Calculated properties

We ran r2SCAN on Cu4RhMg5 in P4/mmm and found that its average volume per atom is 15.1 Å³/atom.

We ran r2SCAN on AlSrP in Pnma and found that its magnitude of C_Q(Al) is 8.40 MHz, its position of the highest-frequency peak in the aluminum NQR spectrum is 2.50 MHz, its electric field gradient V_zz at P is 5.38 ×10²¹ V/m² and its (V_xx − V_yy)/V_zz at the P site is 0.11.

When Sc4Co2Au in R-3m is calculated with r2SCAN, the magnetization M is 0.00 μB per atom.

When TlAg2YBr6 in R3 is calculated with r2SCAN + SOC, the band gap E_g including spin-orbit coupling (r2SCAN) is 2.77 eV.

We ran r2SCAN on NiFe8 in I4/mmm and found that its modulus of rigidity (G) is 82.4 GPa, its Young modulus is 215 GPa, its lateral contraction ratio ν is 0.31, its density is 8.02 g cm⁻³, its hydrostatic bulk modulus is 185 GPa and its A^U is 1.1.

We ran DD-RSH-CAM on AlGaScN3 in I4mm (pressurized to 16 GPa) and found that its calculated energy band gap is 2.02 eV.

When rhombohedral silver bismuth diselenide (pressurized to 3 GPa) is calculated with HSE06, the calculated energy band gap is 0.73 eV. Experiment gives AgBiSe2 (P-3m1) at ambient pressure a band gap of 0.6 eV (at an unstated temperature).

We ran r2SCAN on SnIrY2 in P21/m and found that its elastic tensor component C46 is 5.4 GPa.

We ran r2SCAN on ZnGa2Se4 (zinc selenogallate) in P-42m (remark: without LO-TO splitting) and found that its top zone-centre optical mode is 271 cm^-1. In the lab, ZnGa2Se4 (alloy, I-42m) shows a highest zone-centre phonon of 265.3 cm⁻¹ (Raman).

We ran r2SCAN on CuNb2C MAX phase and found that its E_form is -0.24 eV atom⁻¹.

We ran r2SCAN on Mn2YB2 in I4/mmm and found that its magnetization M is 0.00 μB per atom.

We ran r2SCAN+U on NiBa2O4 in I4/mmm and found that its average partial charge on barium by Bader partitioning is 1.55 e, its average partial charge on nickel by Bader partitioning is 1.45 e and its average partial charge on oxygen by Bader partitioning is -1.14 e.